Simulation summary

[r²SCAN] Mg1 S2 Te1 Zn2 in Imm2, no. 44, under uniaxial strain of -0.8% in the [100] direction: calculated energy gap = 1.58 eV
[revPBE+D3] CaCu5-type LaNi5 in P6/mmm: formation enthalpy = -0.24 eV/atom; vs experiment: formation enthalpy -159 kJ/mol (298 K, aluminium solution calorimetry)
[r²SCAN] Co3 Si2 in P-3m1, no. 164: single-crystal elastic constant C11 = 398 GPa, single-crystal elastic constant C12 = 153 GPa, single-crystal elastic constant C13 = 126 GPa, single-crystal elastic constant C33 = 391 GPa, single-crystal elastic constant C44 = 111 GPa, single-crystal elastic constant C14 = -1.8 GPa
[r2SCAN+rVV10] Ca1 Gd2 Te4 in P2/m, no. 10: electron effective mass m* = 0.42 m₀
[r²SCAN] Mo3 Np2 Si4 in P21/c, no. 14: bulk elastic modulus = 157 GPa
[r2SCAN with HSE06 band edges] ordered Sr0.5Ca0.5O in I41/amd, no. 141, Li at the Ca position (Li_{Ca}), defect formation energy minimized over growth conditions: energy of formation for net charge +1 with the electron chemical potential at the VBM = 1.48 eV, energy of formation for net charge 0 with the electron chemical potential at the VBM = 1.62 eV, energy of formation for net charge -1 with the electron chemical potential at the VBM = 2.49 eV
[HSE06+SOC] Sr3P4 in Fdd2, electrons: maximum PF/τ at 300 K = 14 ×10¹⁰ W/(m K² s), maximum PF/τ at 600 K = 30 ×10¹⁰ W/(m K² s), maximum PF/τ at 900 K = 41 ×10¹⁰ W/(m K² s)
[rVV10] Hf2ZrS3Se3 in P3m1 (remark: doubtful: the gap is so narrow that the bands may be inverted): mh* (harmonic average over directions) = 0.266 m₀
[r²SCAN] Mn1 Pd9 Sb2 in P4/mmm, no. 123 (remark: metallic, and in good metals electrons carry most of the heat): ratio of bulk modulus to shear modulus = 2.77, longitudinal sound velocity = 4.66 km s⁻¹, speed of sound (transverse waves) = 2.30 km s⁻¹, mean sound velocity vm = 2.59 km s⁻¹, Debye temperature θD = 307 K, amorphous limit of the lattice thermal conductivity = 0.82 W/mK
[r2SCAN+U+rVV10] KAg2CrCl6 in R3: μ0M = 0.14 T
[r²SCAN] aragonite-type EuCO3, at a temperature of 300 K: κL along a in a single 100 nm grain = 1.9 W/mK, lattice thermal conductivity along the b axis within a single 100 nm grain = 2.2 W/mK, c-axis κph within one 100 nm crystallite = 2.0 W/mK
[HSE06+SOC] Ba3 Ca2 Sr1 Te6 in C2/m, no. 12: intrinsic conductivity normalised by the relaxation time τ at 900 K = 4.4e-05 ×10¹⁸ per Ω m s
[r²SCAN] B12 Ba1 H12 in P31c, no. 159, at a temperature of 300 K: volumetric specific heat at constant volume = 1.36 MJ/(m³ K), anharmonic phonon linewidth as a percentage of phonon frequency (weighted by heat capacity) = 1.2
[HSE06] PbHgZn2S4 in R3m, on the lattice of CdHgZn2S4: lowest zone-center optical phonon frequency (negative if imaginary) = -33.11 cm⁻¹
[MACE-MPA-0 (machine-learned potential)] NbCu3Al in Cmcm: bulk elastic modulus = 139 GPa
[LAK] Sc3RhGaAl2SnGe in Pm: DOS within ~0.4 eV of EF = 0.328 states/eV per atom
[TM] Ca1 Nb1 O3 in Imma, no. 74 (remark: doubtful: it includes the strain energy of another functional's geometry): formation enthalpy = -2.89 eV/atom
[HSE06] Cs1 K1 S3 Ti1 in C2/c, no. 15: calculated energy gap = 2.37 eV
[r2SCAN+rVV10] C12H24MgO2 (010) in P-1, no. 2, terminated by H (out of H2C), with H (out of 4 H), H, half a plane of C, half a plane of C, 3 H (out of 4 H), H, HC (out of H2C) and H2C beneath, from the bulk band edges: surface ionization potential (IP) = 3.50 eV
[r2SCAN shifted to the HSE06 gap] F6 Fr2 K1 Rh1 in Fm-3m, no. 225: long-wavelength refractive index = 1.59, ion-clamped dielectric constant = 2.54, real part of the complex refractive index at 589 nm = 1.61, Vd = 70, direct optical absorption onset E_onset at 1 μm⁻¹ = 7.65 eV, calculated absorption onset energy minus bandgap = 3.04 eV
[r2SCAN with HSE06 band edges] F6 Ti1 Zn1 in R-3, no. 148, vacant Zn site (Va_{Zn}): 300 K emission peak width (FWHM) for capture of a CBM electron by the -1 charge state = 0.98 eV
[HSE06+SOC] MgS0.4375Se0.4375Te0.125/In0.9375Al0.0625As0.5P0.5 heterojunction, strained to InP (110): hole barrier from MgS0.4375Se0.4375Te0.125 into In0.9375Al0.0625As0.5P0.5 = -1.36 eV, calculated energy gap of MgS0.4375Se0.4375Te0.125 = 3.18 eV, calculated energy gap of In0.9375Al0.0625As0.5P0.5 = 0.998 eV
[HSE06] Ba3 Ga2 In3 in P63/mmc, no. 194: DOS within ~0.4 eV of EF = 0.416 states/eV per atom
[r²SCAN] Hf1 N5 Y4 in I4, no. 79: yttrium 4d density of states at the Fermi energy per eV per yttrium atom = 0.22, hafnium 5d density of states at the Fermi energy per eV per hafnium atom = 0.23, nitrogen 2p density of states at the Fermi energy per eV per nitrogen atom = 0.047
[GGA-PBEsol] Co1 Ga1 Ni1 Ta1 in F-43m, no. 216, constrained to the TaCoNiAl lattice: magnetic moment = 0.00 μB per atom
[r²SCAN] Ru3 V2 Zr1 in P4/mmm, no. 123: absolute value of eQV_zz/h at the vanadium nucleus = 1.94 MHz, max. NQR freq. (V) = 0.415 MHz
[r2SCAN+U+rVV10] K6Na2MnW6O24·12H2O in R-3m, no. 166: volume = 11.7 Å3/atom; vs experiment: volume 11.97 Å³/atom (diffraction)
[r²SCAN] Ba3 O9 Tl4 in R3, no. 146: me* (∥ ab) = 0.32 m₀, me*[001] = 0.27 m₀
[r²SCAN] Ni5 Pt5 V2 in C2/m, no. 12: electric field gradient Vzz at V = 1.52 ×10²¹ V/m², EFG asymmetry (V) = 0.82, absolute value of eQV_zz/h at the vanadium nucleus = 1.91 MHz, max. NQR freq. (V) = 0.379 MHz
[PBEsol+SOC] F6 In1 Ti1 in R-3, no. 148: DOS within ~0.2 eV of EF = 0.704 states/eV per atom, largest local magnetic moment (spin contribution) = 0.799 μ_B, maximum on-site orbital magnetic moment (absolute value) = 0.069 μ_B
[a fit to the RPA's screening (on r2SCAN's bands)] Ga2 Ge1 S6 Sn1 in Fdd2, no. 43: inverse screening length μ = 1.22 Å⁻¹
[the bands' velocities (r2SCAN, with PBEsol's spin-orbit correction)] Cu1 Hf1 Si2 in P4/nmm, no. 129: plasma frequency (r2SCAN, with any SOC correction) = 4.48 eV